formula, space group, functional, result, lab value
NH4VBP2O8(OH), P21/c, HSE06, highest V on-site moment magnitude within atom-centered spheres 1.54 Bohr magnetons, -
hexagonal TlNiCl3, P63/mmc, HSE06, highest Ni on-site moment magnitude within atom-centered spheres 1.68 Bohr magnetons, -
BaMn2Fe4O11, Cc, HSE06, highest Fe on-site moment magnitude within atom-centered spheres 4.00 Bohr magnetons; highest Mn on-site moment magnitude within atom-centered spheres 2.61 Bohr magnetons; highest O on-site moment magnitude within atom-centered spheres 0.12 Bohr magnetons, -
triclinic AgCuF3, P-1, HSE06, highest Cu on-site moment magnitude within atom-centered spheres 0.82 Bohr magnetons, -
monoclinic Ba2CaIr3O12, C2/m, HSE06, highest Ir on-site moment magnitude within atom-centered spheres 0.66 Bohr magnetons; highest O on-site moment magnitude within atom-centered spheres 0.35 Bohr magnetons, -
TlNi2Se2, I4/mmm, HSE06, highest Ni on-site moment magnitude within atom-centered spheres 0.85 Bohr magnetons, -
tetragonal CaMg14CoO16, P4/mmm, HSE06, highest Co on-site moment magnitude within atom-centered spheres 2.62 Bohr magnetons, -
triclinic CsSrTiBr6, P1, HSE06, highest Ti on-site moment magnitude within atom-centered spheres 0.87 Bohr magnetons, -
monoclinic Sr2MnWO6, C2/m, HSE06, highest Mn on-site moment magnitude within atom-centered spheres 4.21 Bohr magnetons, "Sr2MnWO6 (P21/c): ordered moment 4.54 μB (for Mn, 2.4 K, neutron powder diffraction)"
trigonal K3AgCu2Cl8, P-3m1, HSE06, highest Cu on-site moment magnitude within atom-centered spheres 0.44 Bohr magnetons, -
rhombohedral LiBi2MnO6, R3, HSE06, highest Mn on-site moment magnitude within atom-centered spheres 2.56 Bohr magnetons; highest O on-site moment magnitude within atom-centered spheres 0.21 Bohr magnetons, -
NiNbO4, C2/m, HSE06, highest Ni on-site moment magnitude within atom-centered spheres 0.94 Bohr magnetons, -